Benchmark for alpha-Hf

Electron-phonon coupling
- calculated, DFT-r2SCAN: 0.384
- calculated, PBEsol + SOC: 0.42
- calculated, DFT-PBEsol: 0.412
- calculated, Eliashberg theory (on r2SCAN's linear response, with PBEsol's spin-orbit correction): 0.39
- measured: 0.34 (by McMillan's formula, from Tc and Debye temperature, mu* = 0.13)

Band gap
- calculated, rMS-RPBEl: 0.00 eV
- calculated, vdW-DF2: 0.00 eV
- calculated, PBEsol+SOC: 0.00 eV
- calculated, revPBE+SOC: 0.00 eV
- calculated, HSEsol: 0.00 eV
- calculated, LAK: 0.00 eV
- calculated, DFT (LDA): 0.00 eV
- calculated, WC+SOC: 0.00 eV
- calculated, DFT-r2SCAN: 0.00 eV
- calculated, revTPSS: 0.00 eV
- calculated, optB86b-vdW: 0.00 eV
- calculated, PBE+SOC: 0.00 eV
- calculated, DFT-PBEsol: 0.00 eV
- calculated, DFT-HSE06: 0.00 eV
- measured: 0 eV (hcp, a metal, no gap)

Grüneisen parameter at 300 K
- calculated, DFT-r2SCAN: 1.14
- calculated, DFT-PBE: 1.242
- calculated, DFT-PBEsol: 1.149
- calculated, PET-OMAD-S (machine-learned potential): 1.167
- measured: 0.98
- measured: 1

Resistivity at 300 K
- calculated, DFT-PBEsol: 29.67 μΩ cm
- calculated, PBEsol + SOC: 34 μΩ cm
- calculated, DFT-r2SCAN: 27.36 μΩ cm
- measured: 29.4 μΩ cm (273 K, printed as conductivity)

Entropy at 300 K
- calculated, DFT-PBEsol: 44.94 J/(K mol Hf)
- calculated, DFT-PBE: 45.33 J/(K mol Hf)
- calculated, PET-OMAD-S (machine-learned potential): 45.84 J/(K mol Hf)
- measured: 10.41 cal/(mol K) (standard entropy, hexagonal, 298 K)
- measured: 43.6 J/(mol K) (standard entropy, 298.15 K, evaluated compilation)

Shear modulus
- calculated, SCAN: 54 GPa
- calculated, PBE0: 79 GPa
- calculated, OFR2: 60.7 GPa
- calculated, r2SCANh: 70.2 GPa
- calculated, PBE+D3: 58.3 GPa
- calculated, BLYP: 48.9 GPa
- calculated, DFT-HSE06: 72.1 GPa
- calculated, DFT (LDA): 53.5 GPa
- calculated, PET-MAD-S 1.6 (machine-learned potential): 48.93 GPa
- calculated, DFT-PBEsol: 56.19 GPa
- calculated, B3LYP: 66.9 GPa
- calculated, revPBE+D3: 60.3 GPa
- calculated, optB88-vdW: 53.5 GPa
- calculated, DFT-PBE: 55.9 GPa
- measured: 56 GPa (293 K)
- measured: 55.8 GPa (polycrystal, 293 K)
- measured: 54.7 GPa (298 K, ultrasonic interferometry)